{"compound": "tetragonal Y₂RuF₂", "space_group": "I4/mmm, No. 139", "method": "r2SCAN", "Y-site V_zz [×10²¹ V/m²]": -7.70, "(V_xx − V_yy)/V_zz at the Y site": 0.00, "Ru-site V_zz [×10²¹ V/m²]": 11.9, "(V_xx − V_yy)/V_zz at the Ru site": 0.00, "unsigned quadrupole coupling constant (QCC) of Ru [MHz]": 132, "position of the highest-frequency peak in the ruthenium NQR spectrum [MHz]": 39.6}
{"compound": "hexagonal K₄P₂O₇ (TKPP)", "space_group": "P6₃/mmc, No. 194", "method": "HSE06", "calculated E_g [eV]": 5.43}
{"compound": "orthorhombic SrLuCuS₃", "space_group": "Cmcm, No. 63", "system": "interstitial H atom (Hᵢ), at the chemical potential limit most favorable to the defect", "method": "r2SCAN with HSE06 band edges", "formation energy (charge +1, Fermi level at VBM) [eV]": 0.64, "formation energy (charge 0, Fermi level at VBM) [eV]": 2.65, "formation energy (charge -1, Fermi level at VBM) [eV]": 4.06}
{"compound": "orthorhombic Cu₂CoTeO₆", "space_group": "I2₁2₁2₁, No. 24", "method": "HSE06", "formation energy from the elements [eV/atom]": -0.99}
{"compound": "orthorhombic Cu₂ZnSiSe₂S₂", "space_group": "Fmm2, No. 42", "method": "r2SCAN", "remark": "signs depend on the cell's orientation", "ionic contribution to the Pockels coefficient r42 [pm/V]": -0.31, "ionic contribution to the Pockels coefficient r23 [pm/V]": -0.09, "ionic contribution to the Pockels coefficient r51 [pm/V]": 0.68, "ionic contribution to the Pockels coefficient r33 [pm/V]": 0.11, "ionic contribution to the Pockels coefficient r13 [pm/V]": 0.28}
{"compound": "orthorhombic UPt₂", "space_group": "Cmcm, No. 63", "method": "r2SCAN", "average volume per atom [Å^3/atom]": 19.7, "experiment": "volume 18.61 Å³/atom (diffraction)"}
{"compound": "tetragonal TiTaO₄", "space_group": "I4̄m2, No. 119", "method": "SCAN", "total magnetic moment per atom [Bohr magnetons per atom]": 0.14}
{"compound": "tetragonal La₄PdAg", "space_group": "P4/mcc, No. 124", "method": "r2SCAN", "cohesive energy per atom [eV/atom]": 4.13, "theoretical density [g/cm³]": 6.97}
{"compound": "monoclinic Cs₂HAsO₄·2H₂O", "space_group": "P2₁/c, No. 14", "method": "r2SCAN", "first-neighbor distance r(H–O) [angstrom]": 0.98, "first-neighbor distance r(As–O) [angstrom]": 1.68, "first-neighbor distance r(Cs–O) [angstrom]": 2.98}
{"compound": "orthorhombic Fe₂Co₃Al", "space_group": "Cmmm, No. 65", "method": "r2SCAN", "bulk elastic modulus [GPa]": 205}
{"compound": "MgTaPt2", "space_group": "P4/mmm", "method": "PBEsol", "ρ(300 K) [μΩ-cm]": 9.0}
{"compound": "tetragonal Li₂YAlS₄", "space_group": "I4̄2m, No. 121", "method": "r2SCAN", "average volume per atom [Å^3/atom]": 18.7}